Calculated properties

According to rev-vdW-DF2, CeIn3 (#221) has a volume per atom of 25.6 Å³/atom. In the lab, it shows a volume of 25.80 Å³/atom (diffraction).